Computed values

r2SCAN run on Co₄GaY₄ [C2/m, #12], (010) facet, top layer Co4GaY4, then Co4GaY4 finished: tensile surface stress averaged over directions = 1.1 N/m
r2SCAN+rVV10 run on AcBrMgSn [R3̄m, #166] finished: hole mass (in the ab plane) = 0.91 m_e, hole mass (along c) = 3.6 m_e
r2SCAN run on B₄CaO₇ [Pmn2₁, #31] finished: bulk over shear modulus = 1.17, longitudinal sound speed = 9.61 km/s, transverse sound speed = 6.08 km/s, mean sound speed = 6.68 km/s, Debye temperature = 992 K, minimum lattice thermal conductivity = 3.0 W/(m K)
r2SCAN run on CeRuTm [Pnma, #62], (011) facet finished: work function = 2.61 eV
r2SCAN run on Ca₂CuNi [Amm2, #38] finished: density of states within about 0.2 eV of the Fermi level = 0.432 states/eV per atom, mean Fermi velocity = 5.039 10⁵ m/s, Drude plasma energy (mean over directions) = 3.926 eV, resistivity times mean free path, ρλ (mean over directions) = 19.06 10⁻¹⁶ Ω m²
r2SCAN shifted to the HSE06 gap run on F₆Fr₂KLa [Fm3̄m, #225] finished: refractive index at long wavelengths = 1.51, electronic permittivity = 2.28, refractive index at 589 nm = 1.52, Abbe number = 79, onset of direct absorption at 1 per μm = 8.22 eV, calculated onset above band gap = 0.43 eV
r2SCAN run on CMn₄NZn₂ [P3̄m1, #164] finished: field gradient Vzz (Zn) = -4.81 ×10²¹ V/m², field gradient's asymmetry (Zn) = 0.08, quadrupole coupling size (Zn) = 14.2 MHz, highest NQR line (Zn) = 4.25 MHz, field gradient Vzz (C) = 0.57 ×10²¹ V/m², field gradient's asymmetry (C) = 0.20
r2SCAN run on Sb₃SrZn [C2/m, #12] finished: net magnetic moment = 0.00 μB/atom
r2SCAN+rVV10 run on GeSbTe3 [R3m], (0001) surface finished: surface energy = 0.19 J/m2
r2SCAN run on AsGa₂Ta₅ [Fmmm, #69] finished: field gradient Vzz (As) = 11.0 ×10²¹ V/m², field gradient's asymmetry (As) = 0.56, quadrupole coupling size (As) = 82.9 MHz, highest NQR line (As) = 43.6 MHz
r2SCAN run on YScAu4 [P4/mmm] finished: shear modulus = 46.4 GPa, Young's modulus = 123 GPa, Poisson ratio = 0.33, density = 13 g/cm³, hydrostatic bulk modulus = 118 GPa, universal anisotropy index = 0.83
r2SCAN shifted to the HSE06 gap run on Ge2O3F2 [P-1] finished: refractive index at long wavelengths = 1.80, electronic permittivity = 3.22, refractive index at 589 nm = 1.82, birefringence at long wavelengths = 0.095, birefringence at 589 nm = 0.098, Abbe number = 45
r2SCAN+rVV10 run on FrI₃Zn [Cmc2₁, #36] finished: nearest neighbours (Zn–I) = 2.58 Å, nearest neighbours (Fr–I) = 3.99 Å
r2SCAN+rVV10 run on AlSbSe4 [C2/m], at 600 K finished: median speed (heat carriers along the worst direction) = 1.2 km/s, median lifetime (heat carriers along the worst direction) = 29 ps
r2SCAN run on HfRh₂Y [P4/mmm, #123] finished: states at the Fermi level per eV per atom of its element (Y 4d) = 0.32, states at the Fermi level per eV per atom of its element (Hf 5d) = 0.73, states at the Fermi level per eV per atom of its element (Rh 4d) = 0.54
r2SCAN run on SrSnO3 [C2/m] finished: field gradient Vzz (Sr) = 11.2 ×10²¹ V/m², field gradient's asymmetry (Sr) = 0.58, quadrupole coupling size (Sr) = 82.9 MHz, highest NQR line (Sr) = 13.4 MHz, field gradient Vzz (Sn) = -11.3 ×10²¹ V/m², field gradient's asymmetry (Sn) = 0.34; vs experimental value: SrSnO3 (Pnma): field gradient asymmetry = 0.73 (for Sr, by nuclear magnetic resonance), quadrupole coupling = 31.6 MHz (for Sr, for ⁸⁷Sr, by nuclear magnetic resonance)
PET-OMat-S+D3(BJ) (machine-learned potential) run on CSe₂ [P4₂/mnm, #136], initial structure: P42/mnm finished: volume = 29.9 Å³/atom
mBJ run on delafossite CuO₂Y [R3̄m, #166] finished: median energy of the optical transitions = 7.066 eV
HSE06 run on Cl₄F₂Rb₂V [C2/m, #12] finished: calculated band gap = 3.01 eV
r2SCAN run on C₃InNSi₃ [Pm, #6] finished: net magnetic moment = 0.00 μB/atom
HSE12s run on NiPtZnZr [Imm2, #44] finished: volume = 15.4 Å³/atom
r2SCAN+rVV10 run on HoRh(111)/AlAs(100) interface, coincidence cell 3 finished: shortest distance across = 2.40 Å, interface dipole = -0.663 eV
r2SCAN run on Ti4InGe7 [I-4m2] finished: formation energy = -0.36 eV/atom
r2SCAN run on AsCo₂GaTa₂ [I4̄2d, #122], (101) facet, spin polarisation off finished: surface energy = 2.73 J/m2